Simulation summary

Crystal & Space group & System & Theory & Remark & Result & experimental value \\
\hline
Zn₂Au & No. 63 & - & DFT (r2SCAN) & - & real part ε1 of the complex permittivity for 633 nm light -13; ε″(633 nm) 19 & - \\
InNb₂Ti₄ & No. 12 & - & r2SCAN with spin–orbit coupling & - & orbital moment μL of In for spins parallel to [0.01 0 1] -0.003 μB; orbital moment μL of Nb for b-axis magnetisation -0.006 μB; orbital moment μL of In for b-axis magnetisation -0.003 μB & - \\
WZnN₂ & No. 186 & - & hybrid DFT (HSE06) & - & theoretical electronic band gap 0.6 eV & - \\
full-Heusler Co₂MnGe & - & - & MACE-MPA-0 (machine-learned potential) & - & cell volume per atom 12 Å³/atom & - \\
Hf2Mo & Cmcm & - & MACE-MPA-0 (machine-learned potential) & - & cell volume per atom 20 Å³/atom & - \\
In6WO12 & R-3 & interstitial In & DD-RSH-CAM & further charges may be stable & zero-phonon energy for hole capture at a centre of charge +2 3.87 eV; Franck–Condon shift for hole capture at charge +2 1.09 eV; ⟨ħω⟩ (h⁺ capture, initial q = +2) 75 meV; lower-bound estimate of the Huang–Rhys parameter S for hole trapping in charge state +2 14.5; ΔEb (classical, nonradiative hole capture, q = +2) 1.79 eV; peak emission energy Eem for hole capture at charge +2 (if radiative) 2.79 eV & - \\
PtSr₃O₆ & No. 148 & - & DFT (r2SCAN) & - & mean vibrational wavenumber of the Sr sublattice 140 cm-1; mean vibrational wavenumber of the Pt sublattice 195 cm-1; mean vibrational wavenumber of the O sublattice 380 cm-1 & - \\
Na₄GeO₄ & No. 2 & Sb_Ge & DD-RSH-CAM & - & (+/0) CTL above the VBM 5.50 eV; (+/0) CTL below the CBM 1.88 eV; (0/-) CTL above the VBM 5.58 eV; (0/-) CTL below the CBM 1.80 eV & - \\
SnCu₂BaS₄ & No. 152 & holes & r2SCAN with spin–orbit coupling & The undoped crystal's own electrons and holes change the coefficient by 10 μV/K or more up to 10¹⁹ per cm³ at 900 K, and the second set's often at heavier doping and lower temperature too. Those values, of which some even have their sign reversed, hang on the gap, and on giving electrons and holes the same relaxation time. r2SCAN usually makes a gap too narrow. HSE06 gives these bands a gap of 1.60 eV & Seebeck coefficient at 600 K and a carrier concentration of 1e+18 cm⁻³ 626 μV/K; Seebeck coefficient at 600 K and a carrier concentration of 1e+19 cm⁻³ 434 μV/K; Seebeck coefficient at 600 K and a carrier concentration of 1e+20 cm⁻³ 245 μV/K; Seebeck coefficient at 600 K and a carrier concentration of 1e+21 cm⁻³ 101 μV/K & - \\
CuAs₃O₈ & No. 12 & - & DFT-PBEsol & - & formation energy per atom -1.0 eV atom⁻¹ & - \\
InAg₂Ca₆ & No. 71 & - & DFT (r2SCAN) & - & average Bader volume of Ca 19.6 Å³; average Bader volume of Ag 50.2 Å³; average Bader volume of In 65.5 Å³ & - \\
MgSrSbF (101) & No. 129 & Sb termination above MgF & DFT (r2SCAN) & - & Sb surface-atom displacement along the outward normal, referenced to the slab center 0.15 Å & - \\
BaRuB₂O₆ & No. 167 & - & DFT (r2SCAN) & - & conduction-band density-of-states effective mass 7.6 m0; effective conduction band density of states (300 K) 5.2e+20 cm^-3; E(next same-spin CB) − E(lowest CB) 0.00 eV; mh 2.8 m0; valence-band density-of-states effective mass 5.7 m0; valence-band effective DOS at 300 K 3.4e+20 cm^-3 & - \\
IrLaB & No. 131 & - & DFT (r2SCAN) & - & formation energy per atom -0.4 eV atom⁻¹ & - \\
Zr₂HfC₃ & No. 156 & (0001) biaxial strain, ε = -0.8% & rSCAN & - & theoretical minimum vertical band gap 0.611 eV & - \\
BiIn & No. 225 & - & DFT (r2SCAN) & - & net spin moment 0.0 μB/atom & - \\
ZnCdMg₂O₄ & No. 121 & - & PET-OMat-S (machine-learned potential) & - & minimum optical phonon frequency ω_min at the Γ point (imaginary modes negative) 124.2 cm-1 & - \\
Hf₃Ba₄S₁₀ (001) & No. 139 & S termination above Ba & r2SCAN+rVV10 & - & specific surface energy 0.5 J/m2 & - \\
Mg₄YLa₃ & No. 123 & - & DFT (r2SCAN) & - & spectral width of the hyperbolic regime 0.00 eV; mean imaginary dielectric constant ε₂ due to interband transitions at wavelengths of 800 to 2500 nm 34 & - \\
InAgLaSr & No. 216 & - & DFT-PBEsol & - & cell volume per atom 29 Å³/atom & - \\
La2CrRh3As4 & P-4m2 & - & r2SCAN with spin–orbit coupling & - & net spin magnetization 0.18 T & - \\
Pd2Al3 & I4/mmm & - & DFT (r2SCAN) & - & mean imaginary dielectric constant ε₂ due to interband transitions at wavelengths of 800 to 2500 nm 25 & - \\
Cs₂SiTe₂Se & No. 12 & - & r2SCAN+rVV10 shifted to the HSE06 gap & - & n∞ 2.13; optical dielectric constant 4.53; RI at 589 nm 2.26; birefringence in the long-wavelength limit 0.206; birefringence (λ = 589 nm) 0.294; photon energy at which the direct absorption coefficient reaches 1 μm⁻¹ 2.86 eV & - \\
olivine-type Ca₂SiSe₄ & - & Al_Si & r2SCAN+rVV10 with HSE06 band edges & further charges may be stable & N_unpaired (q = 0) 1; N_unpaired (q = -1) 0.00 & - \\
SnLa₁₂Si₅ & No. 71 & - & DFT (r2SCAN) & - & formation energy per atom -0.6 eV atom⁻¹ & - \\
C₇H₁₂Cl₆N₆O₆ & No. 5 & - & r2SCAN+rVV10 & - & theoretical electronic band gap 4.3 eV & - \\
Ni₆Mg₅Ge & No. 71 & - & DFT (r2SCAN) & - & volume-normalized absorption cross section of a small nanosphere in water (400–700 nm) 22 μm²/μm³; volume-normalized absorption cross section of a small nanosphere in water (700–1350 nm) 6.6 μm²/μm³ & - \\
Zn₂CdMg₂O₅ & No. 5 & Ga_Cd, 1 of 4 replaced & hybrid DFT (HSE06) & - & theoretical widest DOS gap near the Fermi level EF 2.793 eV; theoretical energy of the lowest unoccupied state relative to the highest occupied state 0.000 eV & - \\
Ca₄AsPO & No. 107 & C_As, in the growth environment that most promotes this defect & r2SCAN with HSE06 band edges & - & formation energy in the +1 charge state with the Fermi level at the valence band maximum 2.15 eV; formation energy in the 0 charge state with the Fermi level at the valence band maximum 2.52 eV; formation energy in the -1 charge state with the Fermi level at the valence band maximum 3.44 eV & - \\
IrSr₂O₄ & No. 189 & - & DFT (r2SCAN) & the magnetic order is undecided & maximum on-site magnetic moment 0.46 μB; saturation magnetic polarisation Js 0.04 T; energy gain of the FM state over the most stable alternative spin configuration -4 meV per magnetic atom & IrSr2O4 (I41/acd): saturation moment per atom 0.02 μB (weak ferromagnetic moment from spin canting, approximate); IrSr2O4 (single-layer Ruddlesden-Popper, tetragonal, I41/acd): ordered moment 0.29 μB (for Ir, neutron powder diffraction) \\
Ni₁₅O₂₈ & No. 2 & - & r2SCAN+U & - & valence-band effective DOS at 300 K 1.9e+20 cm^-3; separation of the two highest valence bands in the VBM spin channel 0.02 eV; depth of the opposite-spin valence-band top below the VBM 0.56 eV & - \\
AuCu₄Y & No. 216 & - & DFT (r2SCAN) & - & stiffness coefficient c11 192 GPa; stiffness coefficient c12 99.8 GPa; stiffness coefficient c44 42.3 GPa & - \\